Simulation summary

PET-OMAD-S (machine-learned potential) gives AlIn₃P₂As₂ (Amm2, No. 38) (+1% axial strain in the [001] direction) (remark: without LO-TO splitting) an ω_max(Γ) of 362 cm^-1. r²SCAN gives InZn₃AgSe₅ (P1, No. 1) (same cell size and shape as AgZn₃InS₅) (remark: without LO-TO splitting) an ω_max(Γ) of 291 cm^-1. r²SCAN predicts that Fe7Pt (Im-3m) (remark: without LO-TO splitting) has an ω_max(Γ) of 307 cm^-1. MACE-MPA-0 (machine-learned potential) predicts that Al₃B₂P₃N₂ (R3m, No. 160) (remark: without LO-TO splitting) has an ω_max(Γ) of 731 cm^-1. r²SCAN predicts that GaPdSc (Pnma, No. 62) (remark: without LO-TO splitting) has an ω_max(Γ) of 265 cm^-1. r2SCAN+U predicts that MnBa₃Ge₂O₈ (P3̄m1, No. 164) (remark: has imaginary modes; without LO-TO splitting) has an ω_max(Γ) of 818 cm^-1. GGA-PBEsol gives WTaGeSi₃ (P4mm, No. 99) (remark: without LO-TO splitting) an ω_max(Γ) of 387 cm^-1. HSE gives SnSi₃ (Cm, No. 8) (biaxially strained by +3% in the (001) plane) (remark: without LO-TO splitting) an ω_max(Γ) of 472 cm^-1. MACE-MPA-0 (machine-learned potential) predicts that VTi₇C₄ (R3m, No. 160) (remark: without LO-TO splitting) has an ω_max(Γ) of 677 cm^-1. r²SCAN gives SrCaF₂ (R3̄m, No. 166) (remark: without LO-TO splitting) an ω_max(Γ) of 296 cm^-1. r²SCAN gives VCuO₃F (P1̄, No. 2) (remark: without LO-TO splitting) an ω_max(Γ) of 982 cm^-1. PET-OMat-S (machine-learned potential) predicts that c-Zr3N4 (I-43d) (remark: without LO-TO splitting) has an ω_max(Γ) of 635 cm^-1. r²SCAN predicts that Rb₂H₂Te (C2/c, No. 15) (remark: without LO-TO splitting) has an ω_max(Γ) of 4285 cm^-1. GGA-PBEsol predicts that L12 CrPt3 (Pm-3m) (remark: without LO-TO splitting) has an ω_max(Γ) of 207 cm^-1. When BiPO4 (P21/c) is measured, the highest zone-centre phonon is 1076 cm⁻¹ (FTIR of powder). r²SCAN predicts that low-temperature monoclinic bismuth orthophosphate (remark: without LO-TO splitting) has an ω_max(Γ) of 1068 cm^-1. GGA-PBEsol predicts that In3GaPSb3 (Pm) (+3% shear strain between [001] and [010]) (remark: without LO-TO splitting) has an ω_max(Γ) of 283 cm^-1. N12 gives Ga₂Au₂Te₃Se (C2, No. 5) (remark: without LO-TO splitting) an ω_max(Γ) of 211 cm^-1. PET-MAD-S 1.6 (machine-learned potential) gives Al₂GaB₂Sb₅ (R3m, No. 160) (remark: without LO-TO splitting) an ω_max(Γ) of 585 cm^-1. r2SCAN+U predicts that NiK₂O₂ (I4/mmm, No. 139) (remark: without LO-TO splitting) has an ω_max(Γ) of 832 cm^-1. r2SCAN+rVV10 predicts that C4H8Cl3MnN (Cmc21) (remark: has imaginary modes; without LO-TO splitting) has an ω_max(Γ) of 3380 cm^-1. HSE gives Bi₂SrO₆ (P3̄1m, No. 162) (remark: without LO-TO splitting) an ω_max(Γ) of 598 cm^-1. r2SCAN+U gives BiMnInO6 (P-31c) (remark: without LO-TO splitting) an ω_max(Γ) of 678 cm^-1. r2SCAN+U+rVV10 predicts that NH₄FePO₄·H₂O (Pc, No. 7) (remark: without LO-TO splitting) has an ω_max(Γ) of 3545 cm^-1. GGA-PBEsol predicts that ZnTl₂F₄ (I4/mmm, No. 139) (remark: without LO-TO splitting) has an ω_max(Γ) of 384 cm^-1.